Simulation summary

Crystal; Space group; System; Functional; Mean atomic volume [Å³ per atom]; observed
Rb2CaHf3O8; R3m; -; r2SCAN meta-GGA; 18; -
chalcopyrite cadmium tin diarsenide; I-42d; -0.8% (110) biaxial strain; DFT-LDA; 27; -
CaCu2In; R-3m; -; MACE-MPA-0 (machine-learned potential); 21; -
YAgSe2; C2/m; -; r2SCAN meta-GGA; 26; -
CeWO5; C2/c; -; r2SCAN meta-GGA; 14; -
CsBa2Pd2Si15; R3; -; r2SCAN meta-GGA; 21; -
MnPd6Pt2; C2/m; -; r2SCAN meta-GGA; 15; -
Zn3MnVN4; Cm; -; r2SCAN meta-GGA; 12; -
Ni3In2Te2; C2/m; -; vdW-DF-C09; 19; -
MgIn3; Pm-3m; -; HSE06 hybrid DFT; 25; -
ordered NbW0.8Mo0.2; P4/mmm; -; DFT (PBEsol); 16; -
Cu2Se3; P-1; -; r2SCAN+rVV10; 22; -
wolframite-type gallium orthotantalate; -; -; LAK; 11; -
C54 titanium digermanide; -; -; r2SCAN+rVV10; 16; volume 15.97 Å³/atom (diffraction)
Cs3TiBr6; C2/c; -; r2SCAN+U+rVV10; 41; -
ordered In0.25Al0.75P0.75As0.25; Pmm2; under 4.5 GPa pressure; r2SCAN+D4; 21; -
V6Mn5Fe; Immm; -; r2SCAN meta-GGA; 13; -
Sc3TiMnP5; P3m1; -; r2SCAN+rVV10; 17; -
In7AlSb8; Amm2; -; PET-MAD-S 1.6 (machine-learned potential); 34; -
La4TiSn8; Pmm2; -; r2SCAN meta-GGA; 29; -
WNi8; I4/mmm; -; MEAM (force field); 11; -
YLu5Al2O2; I4/mmm; -; DFT (PBEsol); 19; -
ordered Hg0.75Zn0.25Se; I-42m; -; r2SCAN meta-GGA; 28; -
Rb2KCd2Cl7; I4/mmm; -; r2SCAN+rVV10; 29; -